Compound; Space group; Case; Functional; Remark; Result; lab value
LiGdHg16Be2Se20; P-4, #81; -; HSE06; -; theoretical band gap E_g 0.79 eV; -
Al2Te3; Cc; -; r2SCAN+rVV10 for the defects, against the other code's G0W0 band edges; -; "Fermi-level limit for hole doping measured upward from the one-shot GW valence band top 0.44 eV; n-type doping limit below the G0W0 CBM 0.12 eV"; -
TiFeRuSi; F-43m; As on Si's site, in the growth that favours it most; r2SCAN with HSE06 band edges; -; defect formation energy at mid-gap 1.64 eV; -
MoMn4C2; Cmcm, #63; -; r2SCAN+DMFT at 600 K with a fixed double counting, paramagnetic; -; "energy gap from paramagnetic DMFT 0.0 eV; instantaneous local moment (DFT+DMFT) 3.8 μ_B; DMFT local moment m_loc on long timescales 3.66 μ_B"; -
BaTl2S2; R-3m, #166; -; HSE06; -; "theoretical maximum gap around the Fermi energy 2.288 eV; theoretical energy of the lowest unoccupied state relative to the highest occupied state 2.288 eV"; -
Pd5BiSe2; I4/mmm, #139; -; r2SCAN+rVV10; -; "imaginary part of the interband dielectric function at 3 eV 9.6; imaginary part of the interband dielectric function at 5 eV 6.6"; -
B2 AlRu; Pm-3m; -; PBEsol; -; bulk modulus B_0 220 GPa; bulk modulus 208 GPa (polycrystal, experimental column of Table 8)
Ta3Pd; Cmmm, #65; pressure: 8 GPa; EAM (force field); doubtful: it relaxed to a cell whose proportions differ from the given one's by over 8%; "VRH shear modulus G 52.64 GPa; Young's modulus (Voigt–Reuss–Hill average) 145.8 GPa; Poisson's ratio (Voigt–Reuss–Hill average) 0.385; longitudinal acoustic velocity (polycrystalline average) 4.206 km/s; isotropic aggregate V_S 1.818 km/s; Debye characteristic temperature from elastic data 238.2 K"; -
TiRhAs; Pnma; compare: structure; PBEsol; -; "GGA-PBEsol atomic volume 14.66 Å³ per atom; PBEsol formation energy -0.942 eV per atom"; volume 14.88 Å³/atom (diffraction)
TiNiGe half-Heusler; -; -; r2SCAN; -; "distance between the nearest nickel and germanium atoms 2.43 Å; distance between the nearest titanium and nickel atoms 2.43 Å"; -
LaGeS3; P21/c, #14; -; r2SCAN; -; "electron polaron coupling constant α 2.36; polaronic binding energy of a conduction electron 71 meV; electron-polaron mass m_pol 2.1 m0; α_h 2.18; hole polaron binding energy 65 meV; polaronic hole mass 1.7 m0"; -
AgGaTe2; I-42d; (001) surface, ending in half a plane of Te over AgGa; r2SCAN+rVV10; -; specific surface energy 0.62 J/m2; -
InAl2N3; Cc, #9; holes; r2SCAN + spin-orbit coupling; -; "Seebeck coefficient S at T = 900 K and doping concentration 1e+18 cm⁻³ 807 μV K⁻¹; Seebeck coefficient S at T = 900 K and doping concentration 1e+19 cm⁻³ 609 μV K⁻¹; Seebeck coefficient S at T = 900 K and doping concentration 1e+20 cm⁻³ 412 μV K⁻¹; Seebeck coefficient S at T = 900 K and doping concentration 1e+21 cm⁻³ 220 μV K⁻¹"; -
BiFeSe; Pbca, #61; -; r2SCAN; -; "principal component of the electric field gradient at the iron site 11.3 ×10²¹ V/m²; η_Q(Fe) 0.08; principal component of the electric field gradient at the bismuth site 81.5 ×10²¹ V/m²; η_Q(Bi) 0.09; abs(C_Q) for Bi 831 MHz; highest zero-field quadrupole resonance frequency of the Bi nuclei 138 MHz"; -
Mg2Ti3; P-3m1, #164; -; r2SCAN; -; formation energy per atom 0.09 eV per atom; -
MgBi2; Cmcm, #63; -; r2SCAN+rVV10; -; "bulk interlayer spacing 5.96 Å; minimum interlayer atom–atom distance 3.93 Å"; -
C4H14B5NO11; P-1, #2; -; r2SCAN+rVV10; -; "average Bader volume per C atom 7.7 Å^3; average Bader volume per H atom 4.4 Å^3; average Bader volume per B atom 1.5 Å^3; average Bader volume per O atom 16.4 Å^3; average Bader volume per N atom 10.6 Å^3"; -
YNpGe2O8; I-4m2, #119; -; r2SCAN; -; effective mass of electrons 3.40 m0; -
Zn2Mn(PO4)2; P-1, #2; -; r2SCAN+U; -; volume magnetization μ_0M 0.39 T; -
LaPtGa3; I4mm, #107; -; AM05; -; theoretical band gap E_g 0.00 eV; -
TiTaMo; Cmcm; -; r2SCAN; -; "principal component of the electric field gradient at the titanium site 2.63 ×10²¹ V/m²; η_Q(Ti) 0.69; abs(C_Q) for Ti 15.7 MHz; highest zero-field quadrupole resonance frequency of the Ti nuclei 3.20 MHz; principal component of the electric field gradient at the tantalum site -6.28 ×10²¹ V/m²; η_Q(Ta) 0.36"; -
HfZr2; P-62m, #189; -; r2SCAN; -; "average net Bader charge per Hf atom -0.43 e; average net Bader charge per Zr atom 0.24 e"; -
KRb3Li4Te4; I4mm, #107; biaxial ε_∥ = -1%, (001) plane; HSE06; -; volume 31.5 Å³ per atom; -
La3YO6; Ia-3, #206; H(i) defect, under the most favorable growth conditions for the defect; r2SCAN with HSE06 band edges; further charges may be stable; "formation energy at the VBM for charge state +1 -1.87 eV; formation energy at the VBM for charge state -1 4.03 eV"; -
ZrO0.513S1.487; P-3m1, #164; substitutionally disordered alloy; HSE06; -; theoretical band gap E_g 2.20 eV; -
Mn5Si; Cmmm, #65; -; r2SCAN; -; "principal component of the electric field gradient at the silicon site 0.57 ×10²¹ V/m²; η_Q(Si) 0.50"; -
AgPd2Se3; P-3m1, #164; -; r2SCAN; -; product of resistivity and electron mean free path along the least favourable axis 875 ×10⁻¹⁶ Ω m²; -
Pt8InAl2; C2/m; -; r2SCAN; -; "abs(C_Q) for Al 5.39 MHz; highest zero-field quadrupole resonance frequency of the Al nuclei 1.52 MHz"; -
CoSnSb; F-43m, #216; -; HSE06; -; theoretical band gap E_g 0.00 eV; -
MgCrTiS4; Imma, #74; -; r2SCAN; -; "distance between the nearest magnesium and sulfur atoms 2.42 Å; distance between the nearest chromium and sulfur atoms 2.44 Å; distance between the nearest titanium and sulfur atoms 2.48 Å"; -
MnFe3N4(111) slab; P-43m, #215; -; r2SCAN; -; specific surface energy 1.33 J/m2; -
Al3As2Sb; Pmn21, #31; -; r2SCAN; -; "lowest optical-branch frequency at the BZ center (negative for an imaginary mode) 59.73 cm⁻¹; mean κ_lat (T = 300 K) 39.52 W/m·K; orientation-averaged phonon thermal conductivity at 300 K for isotopically pure material 40.16 W/m·K"; -